amorphous Nb₂O₅, point defect Si_Nb, average over sites | r2SCAN (remark: the same calculation in HSE06 failed its lab check; a learned potential made the glass) | (0/-) defect level above the top of the valence band 0.50 eV | (-/2-) defect level above the top of the valence band 3.22 eV | (2-/3-) defect level above the top of the valence band 3.30 eV | (-/3-) defect level above the top of the valence band 3.25 eV
bixbyite In₂O₃, C_O–Ti_In center | HSE06 (remark: the host may rearrange around C_O–Ti_In(+5); C_O–Ti_In(+5) may not be converged) | (5+/2+) defect level above the top of the valence band 2.01 eV | (5+/2+) defect level below the bottom of the conduction band 0.60 eV
In3Ga2BAs6 in P3m1 | GFN1-xTB (tight binding) (remark: without LO-TO splitting) | highest Γ-point phonon frequency 554 cm^-1
monoclinic LiYb₂Cl₅ in No. 15 | r2SCAN | electron–LO-phonon coupling constant α_e 2.73 | electron polaron binding energy E_p 72 meV | polaron mass for electrons 0.66 m_0 | average ħω_LO 25 meV
monoclinic ordered Mg₀.₇₅Zn₀.₂₅S₀.₅Se₀.₅ in No. 5 | PET-OMAD-S (machine-learned potential) | ΔE_mix vs. I4̄2d Mg₂SSe and I4̄2d Zn₂SSe 8.616 meV/atom
tetragonal Mg₂ZnN₂ in No. 139 | LDA (VWN) | theoretical bandgap energy 0.38 eV
CdZn4O5 in I-4, (100) surface, 14.7 Å film | optPBE-vdW | surface electron affinity (EA) 5.39 eV
triclinic C₇H₅NO₅ in No. 2 | HSE06+D3 | theoretical min. direct gap 3.643 eV | orientationally averaged effective hole mass (harmonic average) 3.151 m_0
rhombohedral Ba₂CuAu₆Ga in No. 166 | r2SCAN | shortest Au–Ga bond length 2.52 angstrom | shortest Cu–Au bond length 2.54 angstrom | shortest Ba–Au bond length 3.48 angstrom
monoclinic SrLaN₂ in No. 12 | r2SCAN | spin polarization P at the Fermi energy -99 %
tetragonal V₅MoFe₄ in No. 123 | r2SCAN | elastic shear modulus 86.9 GPa | elastic modulus 215 GPa | Poisson ratio 0.24 | mass per unit volume 7.28 g cm⁻³ | inverse volume compressibility 136 GPa | A_U 0.11
rhombohedral Au₃VSSe₃ in No. 160 | MN12-L (remark: doubtful: the gap is so narrow that the bands may be inverted) | orientationally averaged effective hole mass (harmonic average) 0.371 m_0
cubic V₆IrSn in No. 200 | r2SCAN | theoretical SOC-corrected band gap 0.00 eV
NaCl-type ErBi, electrons | HSE06 | Seebeck coefficient S at T = 300 K and doping concentration 1e+18 cm⁻³ -5 μV/K | Seebeck coefficient S at T = 300 K and doping concentration 1e+19 cm⁻³ -5 μV/K | Seebeck coefficient S at T = 300 K and doping concentration 1e+20 cm⁻³ -6 μV/K | Seebeck coefficient S at T = 300 K and doping concentration 1e+21 cm⁻³ -8 μV/K
NbS2H in R3m | r2SCAN+D3(BJ) | orientationally averaged effective hole mass (harmonic average) 0.930 m_0
amorphous Al₂HfO₅, point defect Ge_Al, average over sites | HSE06 (remark: this method missed its lab check; a learned potential made the glass; only 1 of 6 sites gave a value) | vertical (Franck–Condon) +1 → 0 transition level above the VBM 5.95 eV | vertical defect level below E_c, charge state +1 to 0 -0.06 eV
Pd(001) on CaCO3(10−14) (calcite structure) | r2SCAN+rVV10 | separation between the metal and substrate slabs 2.06 angstrom
hexagonal YVO₃ in No. 185, temperature: 300 K | r2SCAN+U | phonon frequency below which 50% of the heat is carried 73 cm^-1 | phonon frequency below which 90% of the heat is carried 149 cm^-1
monoclinic LiGeO₂F in No. 11 | G0W0 with spin-orbit coupling | theoretical bandgap energy 5.39 eV
Li3FeAl2O6 in P43212, neutral O vacancy, O-rich | r2SCAN+U | formation energy 5.48 eV
orthorhombic Y₂TiSnO₇ in No. 74 | r2SCAN | compression modulus 194 GPa
Ag3Ga2Al4 in P-3m1 | r2SCAN | formation energy per atom 0.00 eV per atom
orthorhombic Bi₂HgIrO₈ in No. 65 | r2SCAN | absolute local spin moment on Ir including SOC 0.58 Bohr magnetons
cubic KLi₂Sb in No. 225 | PBEsol | mass per unit volume 3.212 g cm⁻³ | ⟨d_NN⟩ 3.084 angstrom | unit-cell edge length a 7.123 angstrom | ⟨d_NN⟩ (Li site, 8-fold coordination) 3.084 angstrom
rock salt LuTe | r2SCAN+rVV10 | position of the reflectivity dip 440 nm | reflectance at the dip 8 %
tetragonal CdBeTe₂ in No. 122, point defect Teᵢ, in the growth limit that most favours this defect | r2SCAN+rVV10 with HSE06 band edges | E_f(q = +2, E_F = E_VBM) 2.17 eV | E_f(q = +1, E_F = E_VBM) 2.23 eV | E_f(q = 0, E_F = E_VBM) 2.62 eV | E_f(q = -1, E_F = E_VBM) 4.96 eV | E_f(q = -2, E_F = E_VBM) 7.44 eV
rhombohedral ZrAl₈C₇ in No. 166 | HSE06 | formation energy per atom -0.28 eV per atom
tetragonal Cu₂GaBS₄ in No. 82, point defect Si_Ga, in the growth limit that most favours this defect | r2SCAN with HSE06 band edges | defect formation energy at mid-gap 1.39 eV
tetragonal SmAsSe in No. 129 | HSE06 (remark: 4f levels left out) | theoretical bandgap energy 0.00 eV
RuRhP in F-43m | r2SCAN | average Bader volume per Ru atom 14.9 Å^3 | average Bader volume per Rh atom 15.2 Å^3 | average Bader volume per P atom 11.8 Å^3
cubic ordered Mg₀.₂₅Zn₀.₇₅O in No. 215, ε = -4.5% along [001], all other strain components zero | MN15 | theoretical min. direct gap 4.898 eV [measured: Mg0.25Zn0.75O (alloy, wurtzite, P63mc): band gap = 3.8 eV (film, 300 K, optical absorption)]
LuPtSn in P-62m, (20-21) surface | r2SCAN | specific surface energy 1.25 J/m2